FeGe$_{3}$K$_{2}$Se$_{8}$ in P2$_{1}$ by LDA (remark: in its own antiferromagnetic order) → net magnetization 0.00 μ_B/atom
CmSe$_{2}$ in P4/nmm by LDA → net magnetization 2.30 μ_B/atom
Al$_{2}$VZn in P4/mmm by r2SCAN → net magnetization 0.00 μ_B/atom
Al$_{2}$Co$_{4}$CrNi in R$\bar{3}$m by LDA+SOC → net magnetization 0.60 μ_B/atom
CuMnNNi$_{2}$ in P4/mmm by PBEsol (remark: not the ground state) → net magnetization 0.67 μ_B/atom
CuGe$_{2}$MgO$_{6}$ in C2/c by r2SCAN+U → net magnetization 0.00 μ_B/atom
CoSi$_{2}$TiY$_{2}$ in P$\bar{4}$m2 by vdW-DF-cx → net magnetization 0.16 μ_B/atom
Hf$_{15}$O$_{32}$Ru in P1 by r2SCAN (remark: the magnetic order is undecided) → net magnetization 0.04 μ_B/atom
BCoLa in P4/nmm by r2SCAN+rVV10 → net magnetization 0.13 μ_B/atom
As$_{2}$Ga$_{4}$In$_{4}$O$_{26}$Te$_{3}$ in R$\bar{3}$ by r2SCAN+rVV10 → net magnetization 0.00 μ_B/atom
AlCoMnRh in F$\bar{4}$3m by LDA → net magnetization 1.00 μ_B/atom
Al$_{2}$Au$_{5}$Mn in Pbam by r2SCAN → net magnetization 0.00 μ_B/atom
Ge$_{2}$O$_{6}$Ti in Pnnm by r2SCAN → net magnetization 0.00 μ_B/atom
Cd5TeS4 in I-4 by r2SCAN+rVV10 → net magnetization 0.00 μ_B/atom
LiCaPtIn in Cmc21 by r2SCAN → net magnetization 0.00 μ_B/atom
Cs2TeCl2F4 in C2/c by r2SCAN → net magnetization 0.00 μ_B/atom
Fe3Cu4 in R3, +1.5% biaxial strain in the (10-10) plane by r2SCAN → net magnetization 1.21 μ_B/atom
GaMnPdRh in I$\bar{4}$m2 by r2SCAN → net magnetization 0.00 μ_B/atom
Ba2FeReO6 in I4/mmm by r2SCAN+U → net magnetization 0.30 μ_B/atom [measured: saturation moment per atom = 0.3 μB (high-field magnetization)]
NiO$_{6}$Pd$_{2}$Se in C2/c by r2SCAN+U → net magnetization 0.00 μ_B/atom
Zr4CoZn3 in P4/mmm by r2SCAN → net magnetization 0.00 μ_B/atom
O$_{6}$SnV$_{2}$ in Cm by HSE06 → net magnetization 0.22 μ_B/atom
Ba2ScFeO6 in Fm-3m by HSE06 → net magnetization 0.30 μ_B/atom
Ti2TaMn3 in P4/mmm by r2SCAN → net magnetization 0.31 μ_B/atom
KSe$_{2}$V in P6$_{3}$/mmc, (11$\bar{2}$0) facet, film thickness 3.5 Å by PBEsol → net magnetization 0.50 μ_B/atom
BMnPb in P2$_{1}$/m, up-down-up-down spin configuration by PBEsol → net magnetization 0.00 μ_B/atom
Ce2PdZnO6 in R-3 by r2SCAN → net magnetization 0.20 μ_B/atom
HfN$_{2}$Tb in R$\bar{3}$m by r2SCAN (remark: 4f moments left out) → net magnetization 0.00 μ_B/atom
Co$_{2}$Fe$_{3}$O$_{24}$P$_{6}$Ti in R3 by r2SCAN+U → net magnetization 0.06 μ_B/atom
LaRhGe in P21/c by r2SCAN → net magnetization 0.00 μ_B/atom
K2Cr2SiSe6 in C2/m by r2SCAN+rVV10 → net magnetization 0.00 μ_B/atom
IrLiNi$_{2}$O$_{6}$ in R3 by r2SCAN → net magnetization 0.00 μ_B/atom